DFT results

r²SCAN gives Ca2In3Al (P3m1) a width of the hyperbolic range of photon energy of 0.00 eV, a chroma C* of 3, a lightness L* of 86, a redness a* of 0.00, a yellowness b* of 3 and a least plasma energy over polarisations of 1.56 eV.

vdW-DF-C09 gives Sc<sub>2</sub>BC<sub>2</sub> (I4/mmm) a theoretical band gap of 0.00 eV.

r²SCAN gives Na2HgF4 (Pnma) a formation energy of -2.36 eV/atom.

r²SCAN gives CaAl<sub>2</sub>C<sub>2</sub> (P-3m1) a formation energy of -0.36 eV/atom.

MACE-MPA-0 (machine-learned potential) gives tetragonal diplatinum silicide (+1% (001) biaxial strain) a volume of 15.7 Å³/atom. Measurements on unstrained Pt2Si (I4/mmm) find a volume of 15.49 Å³/atom (diffraction).

r²SCAN predicts that NbSiAs (P4/nmm) has a logarithmic mean energy of the phonons that couple in r2SCAN of 19.9 meV and a product of λ and the phonons' mean square energy in r2SCAN of 103 meV².

GGA-PBEsol predicts that zinc-blende magnesium monosulfide has a shear modulus (Hill average) of 18.23 GPa, a Young's modulus (Hill average) of 49.54 GPa, an elastic constant C11 of 71.26 GPa, an elastic constant C12 of 52.09 GPa, an elastic constant C44 of 27.99 GPa and a highest zone-centre vibration of the computed cell of 340.9 cm⁻¹.

r²SCAN predicts that La<sub>3</sub>Cu<sub>3</sub>As<sub>4</sub> (C2/m) has a volume of 22.3 Å³/atom.

GGA-PBEsol predicts that a neutral Sn vacancy defect in SnSi<sub>5</sub> (P2<sub>1</sub>/m) (24-atom supercell, Sn-rich conditions) has a formation energy of 3.07 eV.

r²SCAN gives O3-sodium chromium oxide (R-3m) a density of 4.39 g/cm³, an energy above competing phases of -150 meV/atom and a cohesive energy of 4.85 eV/atom.

r²SCAN gives ScOsB<sub>2</sub> (Pnma) a bulk modulus of 241 GPa.

r²SCAN predicts that Hf8Ni2Al9 (P-6m2) has a largest atomic moment of 0.31 μB, a magnetisation of 0.00 T, a size of the spin polarisation at Fermi level of 0.0 % and a lead of parallel spins over the best other order of -3 meV per magnetic atom.

HSE03 predicts that InBN<sub>2</sub> (P3m1) has a theoretical smallest direct gap of 1.675 eV.

r²SCAN gives Cs<sub>2</sub>Zn<sub>3</sub>PbSb<sub>4</sub> (C222) a volume of 33.5 Å³/atom.

GGA-PBE predicts that AuPdIn (F-43m) has a lowest optical phonon at the zone centre (negative if imaginary) of 102.5 cm⁻¹.

r²SCAN+U predicts that Ni2Co3O8 (R-3m) has a density of 5.19 g/cm³ and an energy above competing phases of 101 meV/atom.